Simulation summary

## zinc-blende ZnO, biaxial ε∥ = -2%, (001) plane
Tersoff (force field) results
atomic volume: 11.6 Å³/atom
experiment: unstrained ZnO (P63mc): volume = 11.90 Å³/atom (298 K, diffraction)

## NaBaPo3 (space group Cmcm)
r2SCAN+rVV10 results
solar absorption efficiency of a flat surface: 55 %
localised surface plasmon Q factor (−ε1/ε2) for 555 nm light: 2.80
reflectivity R(λ = 555 nm): 40 %
T_vis (daylight, 10 nm thick film): 94 %
polarised reflectance contrast ΔR at 555 nm: 89 points

## Y₂In₄O₉ (space group P3̄c1)
r²SCAN results
net spin moment: 0.00 μB/atom

## CaBe2F6 (space group C2/c)
GGA-PBE results
net spin moment: 0.00 μB/atom

## Li₃Sb (space group Fm3̄m), under uniaxial strain of -1% in the [111] direction
r²SCAN results
E_strained − E_unstrained: 0.754 meV/atom
uniaxial stress σ (positive in tension): -1.116 GPa

## Ag₃Pd (space group Pm3̄m)
GGA-PBEsol results
bulk elastic modulus: 137 GPa

## L10 MnIr (space group P4/mmm)
r²SCAN results
volumetric mass density: 15.14 g/cm^3
atomisation energy per atom: 5.65 eV atom⁻¹
DOS(EF): 0.47 per eV per atom

## TiRhPd₂ (space group P4/mmm)
r²SCAN results
net spin moment: 0.00 μB/atom

## Rb2AuAs (space group P3121)
r²SCAN results
net spin moment: 0.00 μB/atom

## Li3Pt2Bi2 (space group I-42d)
r2SCAN+rVV10, from the optical spectrum results
conduction-electron plasma energy: 4.50 eV

## K2NiF4-type Sr₂MnO₄
r²SCAN results
atomic volume: 12.8 Å³/atom
experiment: volume = 12.80 Å³/atom (diffraction)

## Ta₃Ru₂Al (space group P4/mmm)
vdW-DF-C09 results
remark: doubtful: it includes the strain energy of another functional's geometry
formation energy per atom: -0.23 eV atom⁻¹

## BaSrTaMoO₆ (space group F4̄3m)
r²SCAN results
atomic volume: 13.5 Å³/atom

## Zr₃Si₅/Si interface with 1/3 ML Al in plane 1 and a doping concentration of 2.5 × 10²⁰ cm⁻³
GGA-PBEsol results
ideal work of adhesion: 2.67 J/m2
EF depth into the slab bands: 0.00 eV

## YBO₃ (space group R3̄c)
GGA-PBE results
computed Eg^dir: 5.16 eV

## marcasite LiO₂ (space group Pnnm)
r2SCAN+rVV10 results
shear modulus: 41 GPa
E: 100 GPa

## LiPdZnGe (space group F-43m)
r²SCAN results
volumetric mass density: 7.40 g/cm^3
decomposition energy ΔEd (compound minus competing phases): 116 meV/atom
atomisation energy per atom: 3.11 eV atom⁻¹
DOS(EF): 0.25 per eV per atom

## hexagonal NbB₂
PET-OMAD-S (machine-learned potential) results
bulk elastic modulus: 253 GPa

## Cs₂Se₃S₂ (space group P2₁2₁2₁)
HSE06 results
computed band-gap energy: 1.33 eV

## BN (space group F4̄3m), under uniaxial strain of +1.5% in the [110] direction
GGA-PBEsol results
atomic volume: 5.9 Å³/atom
experiment: unstrained BN (F-43m): volume = 5.91 Å³/atom (diffraction)

## rutile MgF₂ (space group P4₂/mnm), under uniaxial strain of +1% in the [001] direction
GGA-PBEsol results
lowest zone-centre optic mode frequency (negative when imaginary): 81.23 cm^-1
lattice thermal conductivity at 300 K, averaged over x, y and z: 18.90 W m⁻¹ K⁻¹
300 K lattice thermal conductivity (LTC) transverse to the c axis: 15.84 W m⁻¹ K⁻¹
lattice contribution to the c-axis thermal conductivity at 300 K: 25.01 W m⁻¹ K⁻¹
mean phonon thermal conductivity κph at 300 K, excluding phonon-isotope scattering: 19.15 W m⁻¹ K⁻¹
experiment: unstrained MgF2 (P42/mnm): thermal conductivity = 14.6 W/(m K) (Kodak Irtran 1), thermal conductivity = 21 W/(m K) (single crystal, in the basal plane), thermal conductivity = 30 W/(m K) (single crystal, along c)

## O3-type NaCoO₂
r2SCAN+U results
computed Eg^dir: 2.88 eV

## Cs5Lu3Cr2S10 (space group R-3m)
r2SCAN+rVV10 results
volumetric mass density: 5.28 g/cm^3
decomposition energy ΔEd (compound minus competing phases): 24 meV/atom
atomisation energy per atom: 4.54 eV atom⁻¹

## NaPtSi3 (space group I4mm)
r²SCAN results
atomic volume: 17.2 Å³/atom